Simulation summary

Li2Gd3Mg13Ru2 in P4/mmm | r2SCAN | magnitude of the spin polarisation P at the Fermi energy: 0.0 %
M-type LuTaO4 | PBEsol | average volume per atom: 11.7 Å3/atom [measured: LuTaO4 (P2/c): volume = 11.92 Å³/atom (diffraction)]
Ni3Si in Pm-3m | r2SCAN | average volume per atom: 10.4 Å3/atom
Sr4I5F3 in P-62m | HSE06 | computed electronic band gap: 4.31 eV
B1 ScSe | PBEsol | elastic stiffness coefficient c44: 23.19 GPa | Hill-averaged Poisson ratio: 0.294 | polycrystalline P-wave velocity: 5.352 km/s | polycrystalline transverse sound velocity: 2.889 km/s | Debye temperature derived from elastic moduli: 355.5 K
SrAl2Se4 in Cccm | r²SCAN+rVV10 | ρ_calc: 4.09 g/cm³ | atomisation energy per atom: 4.36 eV per atom
BiTeI in P3m1, sheet, 1 layer | PBE+D3(BJ) | cleavage energy: 0.31 J m-2
Ag3TeSe3Cl in R3m | r²SCAN+rVV10 | electron effective mass m*: 0.50 m_e
Ba2SbAs in P212121 | r2SCAN | average volume per atom: 40.1 Å3/atom
RbReF5 in P4/mmm | r²SCAN+rVV10 | ρ_calc: 4.73 g/cm³ | decomposition energy (negative if stable): 65 meV atom⁻¹ | atomisation energy per atom: 4.46 eV per atom
TaNb in Pm-3m | PBE | average DOS within approximately ±0.2 eV of the Fermi level: 1.449 states/eV per atom | mean carrier speed at the Fermi energy: 5.426 10⁵ m/s | direction-averaged Drude plasma frequency: 9.182 eV | mean ρ_0 × λ over crystal directions: 3.975 10⁻¹⁶ Ω m²
Rb2CF6 in P-42_1m | HSE06 | computed minimum direct energy gap: 7.07 eV
Nb6CdIn in Pm-3 | TPSS | average DOS within approximately ±0.4 eV of the Fermi level: 1.349 states/eV per atom
ThSeS in P42/mmc | HSE06 | E_form: -2.08 eV per atom
Na2Eu2ZnO5 in P3m1 | the free ion's multiplets | theoretical free-ion effective moment per f ion at room temperature: 3.1 μB
TlSb4F13 in I-4 | r²SCAN+rVV10 | bulk elastic modulus: 27 GPa
beta-Ni2P2O7 | r²SCAN+U | ρ_calc: 4.18 g/cm³ [measured: density = 4.1698 g/cm³ (β, single crystal, 853 K, X-ray density, high-temperature Weissenberg X-ray)]
TiSeI in P3m1, double counting: following, kelvin: 600 | PBEsol+DMFT at 600 K, paramagnetic | energy gap from paramagnetic DMFT: 0.0 eV | mass renormalisation factor within DMFT: 1.8 | DMFT Sommerfeld coefficient per mole of formula units: 31.2 mJ/(mol K²) | DMFT long-time local moment along one axis in the paramagnetic state, maximum over sites: 0.7 μB | max. local √⟨m_z²⟩ (DMFT): 1.58 μB
beryllium-doped GaP with a dopant concentration of 10^17 cm⁻³, annealed at 550 °C after growth at 720 °C, an anion share of 0.3 and a hydrogen partial pressure of 10^−1 bar | HSE (33% exact exchange) defect energies in mass action | base-10 logarithm of the hole concentration per cm³: 16.98 | supersaturation of the dopant: -0.617 eV
face-centered cubic Pd, +3.38% shear strain between [110] and [001] | AM05 | average DOS within approximately ±0.2 eV of the Fermi level: 2.081 states/eV per atom | mean carrier speed at the Fermi energy: 3.003 10⁵ m/s | direction-averaged Drude plasma frequency: 7.556 eV | mean ρ_0 × λ over crystal directions: 4.042 10⁻¹⁶ Ω m² | energy relative to the unstrained structure: 3.891 meV atom⁻¹ | σ_shear: 2.663 GPa [measured: unstrained Pd (Fm-3m): plasma energy = 6.5 eV (crystalline, Drude range up to 0.16 eV, damping 0.16 eV, optical)]
CdGeSe3 in R3m, sheet, 1 layer | rVV10 | cleavage energy: 0.57 J m-2
Rb6Ag2OS in Fm-3m | r2SCAN | E_form: -0.57 eV per atom
CdZrO3 in R3c | r2SCAN | ρ_calc: 6.43 g/cm³ | decomposition energy (negative if stable): 36 meV atom⁻¹ | atomisation energy per atom: 5.77 eV per atom
Mg2CdAs2 in Pm | r²SCAN+rVV10 | ρ_calc: 4.77 g/cm³ | decomposition energy (negative if stable): 39 meV atom⁻¹ | atomisation energy per atom: 2.75 eV per atom
rocksalt ScS in Fm-3m | PET-OMAD-S (machine-learned potential) | bulk elastic modulus: 105 GPa
YAgO2 in R-3m | HSE06 (remark: without LO-TO splitting) | ω_max(Γ): 608 cm^-1
HgV2O6 in I4_1 | PBE | E_form: -1.87 eV per atom
WC-type NbN in P-6m2 | r2SCAN | average DOS within approximately ±0.2 eV of the Fermi level: 0.084 states/eV per atom
CeMgF6 in R-3 | r2SCAN | computed electronic band gap: 3.27 eV
NiFe, (110) film, about 9 Å thick ({100} on the underlying cubic axes) | PBE | average DOS within approximately ±0.2 eV of the Fermi level: 0.860 states/eV per atom | largest single-site spin moment (m_max): 2.939 μB
hexagonal antiperovskite Ba3BiN | r²SCAN+rVV10 | ρ_calc: 6.30 g/cm³ | atomisation energy per atom: 3.89 eV per atom
BaYb2SiO5 in I4/mcm | r2SCAN | total magnetic moment per atom: 0.00 μ_B/atom